First-principles data

LuRu3O9 (space group P2_1/m, No. 11); r2SCAN; energy above the hull (EAH) 0.0 meV per atom; cohesive energy 5.36 eV per atom; volumetric mass density 7.04 g cm⁻³
C10H10Cl4N6Zn (space group Cmc2_1, No. 36); r²SCAN+rVV10; first-neighbor distance r(N–H) 1.02 angstrom; first-neighbor distance r(C–H) 1.08 angstrom; first-neighbor distance r(C–N) 1.32 angstrom; first-neighbor distance r(Zn–Cl) 2.24 angstrom; first-neighbor distance r(H–Cl) 2.31 angstrom
MgTe2O5 (space group Pbcn, No. 60), temp. 300 K; r2SCAN; 3rd-order/2nd-order force ratio in percent for thermal displacements with classical statistics 16; Γ_4ph as a percentage of Γ_total for heat-carrying phonons 8; coherence contribution to lattice thermal conductivity in percent 16
SrAuSi3 (space group I4mm, No. 107); B3LYP; lattice parameter a 4.471 angstrom; cell parameter along the c axis 10.216 angstrom; vs expt.: a = 4.409, c = 9.947 Å
CuGeSe3 (space group C2/m, No. 12); r²SCAN+rVV10; Fermi-level DOS projected onto Cu 3d orbitals (per eV per Cu atom) 0.48; Fermi-level DOS projected onto Ge 4s orbitals (per eV per Ge atom) 0.027; Fermi-level DOS projected onto Ge 4p orbitals (per eV per Ge atom) 0.051; Fermi-level DOS projected onto Se 4p orbitals (per eV per Se atom) 0.47
Sr3LaAl8 (space group P3m1, No. 156); r2SCAN; bare intraband plasma frequency ħω_p 3.75 eV; smallest principal Drude plasma energy ħω_p 3.64 eV; ħω of the lowest plasmon 12.55 eV; plasmonic quality factor −ε1/ε2 at 633 nm 0.25; αs (opaque sample) 36 %; T_vis of a 10 nm film 23 %
sinoite (disilicon dinitride oxide), substitutional Al on the Si site paired with a N vacancy defect; HSE06 (remark: Al_Si–v_N can rearrange into a lower defect; v_N can rearrange into a lower defect); binding energy (n-type limit, EF = Ec, positive means attraction) -1.02 eV
Y7Fe2Te2 (space group Imm2, No. 44); r2SCAN; g(EF) 0.34 per eV per atom
Al2CS (space group I-42d, No. 122), S antisite on the Al site; r²SCAN with HSE06 band edges; (3+/2+) thermodynamic transition level above the valence band edge 0.03 eV; (3+/2+) thermodynamic transition level below the conduction band edge 2.50 eV; (2+/1+) thermodynamic transition level above the valence band edge 0.39 eV; (2+/1+) thermodynamic transition level below the conduction band edge 2.14 eV; (1+/0) thermodynamic transition level above the valence band edge 1.14 eV; (1+/0) thermodynamic transition level below the conduction band edge 1.39 eV
Mg2O(SO4) (space group C2/m, No. 12); r2SCAN; single-crystal elastic constant C44 36.2 GPa; single-crystal elastic constant C55 23.3 GPa; single-crystal elastic constant C66 43.7 GPa; single-crystal elastic constant C15 10.9 GPa; single-crystal elastic constant C25 28.5 GPa; single-crystal elastic constant C35 34.9 GPa
Ni3IrGe4 (space group Pm, No. 6); r2SCAN; Im ε_inter at ħω = 3 eV 15; Im ε_inter at ħω = 5 eV 14
rock salt-type BaO(110)/TiAl(101) interface; r²SCAN+rVV10; interfacial separation 2.30 angstrom